r²SCAN+U gives the copper cobalt iron oxide CuCo2FeO5 (space group Cmcm, #63) a volume of 11 Å³/atom.

r²SCAN with HSE06 band edges gives Er incorporated on the Sr sublattice (Er_Sr) in Sr2PO3N (space group Pnma, #62) (4c site (0.01, 0.25, 0.2), most favorable growth conditions for this defect) (remark: further charges may be stable) a formation energy with Fermi level at valence band top (charge +1) of -1.81 eV and a formation energy with Fermi level at valence band top (charge 0) of 2.59 eV.

r2SCAN predicts that ordered Cd0.25Zn0.75Se0.25Te0.75 (space group Amm2, #38) (biaxially strained by -0.5% in the (010) plane) has a longest distance from Cd to its first shell of neighbours of 2.804 Å and a strain normal to the (010) plane of 0.393 %.

r²SCAN with spin–orbit coupling gives C3H8ClNO4 (space group P2_1/c, #14) a valence spin splitting of 0.00 meV, a valence spin splitting coefficient α of 0.00 eV Å, a conduction spin splitting of 0.00 meV and a conduction spin splitting coefficient α of 0.00 eV Å.

r²SCAN+rVV10 predicts that NiAl (110) [Pm-3m]/Li2Te (110) [Fm-3m], lattice match 3 (remark: this method failed a lab check: work of separation) has a work of separation of 0.736 J/m².

an optimally tuned hybrid (PBE-based, with a spin-orbit correction) gives stannite Cu2ZnSiTe4 (space group I-42m, #121) a calculated excess of the least direct gap over the band gap, by the optimally tuned hybrid of 0.07 eV.

HSE06 predicts that Rb2Bi(IO3)5 (space group Aem2) has a calculated band gap of 4.3 eV.

r²SCAN+rVV10 gives Ag3ThI2Br6 (space group C2/m, #12) a mean Bader basin volume (Ag) of 19.6 Å³, a mean Bader basin volume (Th) of 21.2 Å³, a mean Bader basin volume (I) of 41.2 Å³ and a mean Bader basin volume (Br) of 35.3 Å³.

r2SCAN gives ZnVAsO6 (space group P-31c, #163) a mean Bader basin volume (Zn) of 9.1 Å³, a mean Bader basin volume (V) of 6.1 Å³, a mean Bader basin volume (As) of 5.7 Å³ and a mean Bader basin volume (O) of 11.6 Å³.

HSE06 predicts that the Si–S complex (Si_Ga–S_As) in CuAu-I ordered In0.5Ga0.5As (chemically ordered alloy) has a binding energy (positive if they attract) (S_As(+1) + Si_Ga(+1) → S_As–Si_Ga(+2)) of -0.52 eV.

r²SCAN+rVV10 with HSE06 band edges gives Li in an interstitial position (Li_i) in hafnium tetraiodide (HfI4) (space group C2/c, #15) (remark: further charges may be stable) a transition level above valence band (+1/0) of 2.13 eV and a transition level below conduction band (+1/0) of 0.73 eV.

r2SCAN gives ordered Hf0.5Ti1.5C (space group P-3m1, #164) a states at the Fermi level of 0.65 per eV per atom.

r2SCAN predicts that Sr2AuSn6 (space group Amm2) has an interband ε2 (0.5 eV) of 44, an interband ε2 (0.75 eV) of 44, an interband ε2 (1 eV) of 35, an interband ε2 (1.25 eV) of 26, an interband ε2 (1.5 eV) of 22 and an interband ε2 (2 eV) of 18.

r2SCAN predicts that the palladium cobalt boride PdCo2B (space group Cmcm, #63) (remark: doubtful) has a volume of 10 Å³/atom.

r2SCAN gives the Zr-Nb-Sn compound ZrNbSn (space group I4/mmm, #139) a shear modulus of 46.5 GPa, a Young's modulus of 125 GPa, a Poisson ratio of 0.34, a density of 7.89 g/cm³, a hydrostatic bulk modulus of 130 GPa and a universal anisotropy index of 4.4.

r²SCAN+rVV10 predicts that Sb10S3 (space group R-3m) has a nearest neighbours (Sb–S) of 2.74 Å and a nearest neighbours (Sb–Sb) of 2.88 Å.

r2SCAN gives the strontium platinum silicide Sr2PtSi3 (space group P6/mmm, #191) a volume of 23 Å³/atom.

r2SCAN gives the calcium lead hafnium oxide CaPbHf2O6 (space group Imm2, #44) a calculated smallest direct gap of 3.985 eV.

r2SCAN gives Mg3CdS4 (space group P-43m) a vibrational free energy (50 K) of 42 meV/atom, a vibrational free energy (100 K) of 39 meV/atom, a vibrational free energy (200 K) of 25 meV/atom, a vibrational free energy (298 K) of 0.0 meV/atom, a vibrational free energy (600 K) of -115 meV/atom and a vibrational free energy (1000 K) of -326 meV/atom.

r2SCAN gives the Sc-Hf-Ir compound ScHf5Ir6 (space group Immm, #71) a plasma frequency of 4.32 eV, a rms Fermi velocity of 4.33 ×10⁵ m/s, a resistivity times mean free path of 13.2 ×10⁻¹⁶ Ω m², a lowest plasma frequency of 3.61 eV, a highest plasma frequency of 5.42 eV and a resistivity times mean free path along best axis of 7.90 ×10⁻¹⁶ Ω m².

r2SCAN predicts that Sr3CoON2 (space group P4/mmm, #123) (temperature: 300 K) has a frequency below which heat is carried (50%) of 73 cm-1 and a frequency below which heat is carried (90%) of 160 cm-1.

r²SCAN+D3(BJ) gives a nanosheet of ordered SnS0.5Se1.5 (space group P2/m, #10) (2 ML) a cleavage energy of 0.3 J/m2.

PBE0 gives B1 silver chloride a calculated least direct gap of 5.14 eV. As measured, it has a smallest direct gap of 5.1 eV (roughly, at an unstated temperature, from the absorption edge).

r2SCAN gives La4Sc4CO10 (space group C2/m) a formation energy of -3.3 eV/atom.